formula	symmetry	system	measured	theory	calculated minimum direct band gap [eV]
Pb₂Ba₃	#96	on the lattice of Ba3Sn2	-	DFT-PBEsol	0.576
GaBAsSb	#160	+2.4% biaxial strain in the (0001) plane	-	DFT-r2SCAN	0.758
6H-SiC	#186	-	SiC (cubic, F-43m): smallest direct gap = 6.0 eV (300 K)	GFN1-xTB (tight binding)	2.961
BiTlTe₂	#166	-	-	WC	0.215
InScN₂	#160	-	-	MS2	1.351
Si₃Ge₃N₈	#6	+2.25% biaxial strain in the (010) plane	-	HSE06@PBE	4.140
rock-salt MgS	#225	+3% uniaxial strain along [110], other dimensions held	-	DFT-PBE	3.232
LiKTe	#129	-	-	HSE06@PBE	3.333
rutile-type ZrO₂	#136	-	ZrO2 (monoclinic, P21/c): smallest direct gap = 5.3 eV (electron energy loss spectroscopy)	DFT-PBE	3.438
CdCl₂	-	2D form	-	DFT-r2SCAN	4.665
marcasite FeTe₂	-	-	-	DFT-r2SCAN	0.814
PtSr₂SO₆	#12	-	-	HSE06@PBE	4.053
zinc-blende SiGe	F-43m	(110) surface, 5.9 Å film, hydrogen-capped	-	optB88-vdW	1.684
GaAl2Sb3	P3m1	-	-	GW (G0W0@PBE)	1.031
ZnSiN₂	#156	-0.75% biaxial strain in the (0001) plane	-	LAK	1.438
double perovskite WZnBa₂O₆	-	at 8 GPa	-	HSE06@PBE	5.037